Calculated properties

Crystal & Space group & Case & Theory & Computed band gap [eV] & observed \\
\hline
AuCu3-type In$_3$Y & Pm$\bar{3}$m, cubic & external pressure of 4 GPa & PBE & 0.00 & In3Y (Pm-3m) at ambient pressure: band gap 0 eV (a metal, no gap) \\
lithium beryllium silicate (Li$_2$BeSiO$_4$) & I$\bar{4}$2m, tetragonal & - & r2SCAN & 6.23 & - \\
discandium carbide (Sc$_2$C) & P$\bar{3}$m1, trigonal & - & AM05 & 0.00 & - \\
sodium cyanamide (Na$_2$CN$_2$) & C2/m, monoclinic & - & DD-RSH-CAM & 6.49 & - \\
Li4Mg3In4Cl14 & Cmmm & - & HSE06 & 4.17 & - \\
Nb2AcYO8 & I-4, tetragonal & - & DD-r2SCANH with spin-orbit coupling & 6.38 & - \\
Ga2(BO3)F3 & P31c & - & HSE06 & 6.38 & - \\
MnKP & P4/nmm, tetragonal & - & HSE06 & 2.13 & - \\
TiZrCl$_8$ & P2, monoclinic & fixed HfZrCl$_8$ cell & PBE0 & 4.46 & - \\
NaSbBr$_2$F$_2$ & P$\bar{1}$, triclinic & - & DD-r2SCANH with spin-orbit coupling & 5.06 & - \\
ZnLaNTe & P4/nmm, tetragonal & - & r2SCAN & 0.00 & - \\
NbTaNa$_2$O$_6$ & P4/m, tetragonal & - & PBE & 1.94 & - \\
antifluorite Rb2Se & Fm-3m & - & HSE06@PBE & 2.65 & - \\
GaScYN$_3$ & P3m1, trigonal & - & HSE06 & 1.84 & - \\
CsFe2SiAs & I4mm & spins alternating (110) planes & optB88-vdW & 0.00 & - \\
Yb$_4$CeO$_5$ & I4/m, tetragonal & - & HSE06 & 0.00 & - \\
manganese(II) telluride (MnTe) & P$\bar{3}$m1, trigonal & - & r2SCAN+rVV10 & 1.26 & MnTe (NiAs type, P63/mmc): band gap 1.3 eV \\
LiPt2Sn & P63/mmc & -0.75% biaxial strain in the (0001) plane & PBE & 0.00 & - \\
ScPbF$_5$ & P4/nmm, tetragonal & - & r2SCAN+rVV10 & 5.65 & - \\
W$_4$Ta$_2$GeB & Pmmm, orthorhombic & - & r2SCAN & 0.00 & - \\
cubic perovskite lead titanium oxide & - & external pressure of 5 GPa & GLLB-SC & 3.06 & - \\
TiCs$_2$S$_6$ & C2/c, monoclinic & - & r2SCAN+rVV10 & 1.42 & - \\
Al$_2$AsP & P$\bar{4}$m2, tetragonal & - & GW (G0W0@PBEsol) & 1.79 & - \\
AgTlS & Pnma, orthorhombic & - & HSE06 & 1.37 & - \\
L12 scandium trialuminide & - & ε$_{biax}$ = +2.4% in the (111) plane & r2SCAN & 0.00 & - \\
ZnMg$_3$Te$_4$ & P$\bar{4}$3m, cubic & - & PBEsol & 1.84 & - \\
gallium germanium telluride (GaGeTe) & P$\bar{3}$m1, trigonal & - & r2SCAN+rVV10 & 0.60 & - \\
cubic lead hafnium oxide & Pm$\bar{3}$m, cubic & - & HSE06 & 3.50 & PbHfO3 (perovskite, Pbam): band gap 3.4 eV (optical measurement) \\
Tl$_2$Hg & I4/mmm, tetragonal & - & r2SCAN & 0.00 & - \\
dolomite-type MgCdC$_2$O$_6$ & R$\bar{3}$, rhombohedral & - & PBE0@PBE & 6.48 & - \\
half-Heusler BiPdSc & - & - & HSE06 & 0.35 & - \\
magnesium iron hexahydride (Mg$_2$FeH$_6$) & Fm$\bar{3}$m, cubic & - & LDA & 1.71 & - \\